* trigonal Mn2Au3Sb3 (space group P3_1, trigonal): r2SCAN+rVV10 volume 23.4 Å³/atom
* Pb24Ti7GeO40 (space group P1): r2SCANh volume 17.9 Å³/atom
* V3W5 (space group Im-3m), +1.5% biaxial strain in the (110) plane: r2SCAN+rVV10 volume 14.9 Å³/atom
* rhombohedral RbPbCo2Br8 (space group R-3, rhombohedral): r2SCAN+U+rVV10 volume 31.6 Å³/atom
* tetragonal Pd2AuSn (space group P4/mmm, tetragonal): MACE-MPA-0 (machine-learned potential) volume 17.6 Å³/atom
* monoclinic InV3O8 (space group P2_1/m, monoclinic): r2SCAN meta-GGA volume 13.6 Å³/atom
* monoclinic Sc3CuPt (space group P2/m, monoclinic), 1/1 superlattice: DFT (PBEsol) volume 19.5 Å³/atom
* wurtzite ZnS (space group P63mc), -2.4% uniaxial strain along [11-20]: r2SCAN meta-GGA volume 19.3 Å³/atom [measured: unstrained ZnS (P63mc): volume 19.81 Å³/atom (diffraction)]
* trigonal KLaPbF6 (space group P3, trigonal): SevenNet-0 (machine-learned potential) volume 16.2 Å³/atom
* orthorhombic Sc3MgC4 (space group Immm, orthorhombic): r2SCAN meta-GGA volume 12.1 Å³/atom
* tetragonal La4CuAg (space group P4/mmm, tetragonal): r2SCAN meta-GGA volume 30.2 Å³/atom
* orthorhombic Sc3Co (space group Pnma, orthorhombic): r2SCAN meta-GGA volume 20.1 Å³/atom
* orthorhombic BaB5O4 (space group Pmn2_1, orthorhombic): r2SCAN meta-GGA volume 9.8 Å³/atom
* cubic LaTi4Sb12 (space group Im-3, cubic): r2SCAN meta-GGA volume 27.6 Å³/atom
* full-Heusler Sr2AuBi: PBEsol+D3 volume 29.8 Å³/atom
* rock-salt cadmium(II) sulfide (space group Fm-3m, cubic): vdW-DF-C09 volume 20.0 Å³/atom [measured: CdS (F-43m): volume 24.81 Å³/atom (diffraction)]
* monoclinic AlSnF5 (space group P2_1/c, monoclinic): r2SCAN meta-GGA volume 13.8 Å³/atom
* Ti3PtS8 (space group R-3m): r2SCAN+D3(BJ) volume 19.5 Å³/atom
* hexagonal ScPt2Zn3 (space group P6/mmm, hexagonal): WC volume 15.8 Å³/atom
* orthorhombic Ba2NiGe3 (space group Fmmm, orthorhombic): r2SCAN meta-GGA volume 26.3 Å³/atom
* hexagonal Sc3P2Bi (space group P6_3/mmc, hexagonal), -4.5% axial strain in the [0001] direction: r2SCAN meta-GGA volume 21.0 Å³/atom
* monoclinic C4H14Cl2N2 (space group P2_1/c, monoclinic): r2SCAN+rVV10 volume 9.0 Å³/atom [measured: volume 9.25 Å³/atom (100 K, diffraction)]
* Mg3HgO2F4 (space group Ibca): HSE06 hybrid DFT volume 12.4 Å³/atom
* orthorhombic YWFe11 (space group Imm2, orthorhombic): r2SCAN meta-GGA volume 13.3 Å³/atom